compound	symmetry	functional	computed direct gap Eg,dir with spin-orbit coupling included [eV]	observed
cubic K2PtBr6	Fm-3m	r²SCAN+rVV10	1.27	-
As2 Ba1 Hg1 Sr1	No. 36	r²SCAN+rVV10	0.40	-
polonium tetrafluoride	No. 141	r2SCAN	3.85	-
C₇H₃NO₆U	No. 14	r²SCAN+rVV10	2.36	-
lanthanum tantalum oxynitride	No. 26	r2SCAN	1.83	LaTaON2 (alloy, Imma): band gap = 2.0 eV (optical measurement)
Cl2 Hg1 In1 Tl1	No. 11	r²SCAN+rVV10	1.49	-
SrAg2ThBr8	P-1	r²SCAN+rVV10	3.06	-
K2 La2 S6 Sn1	No. 12	r²SCAN+rVV10	1.96	-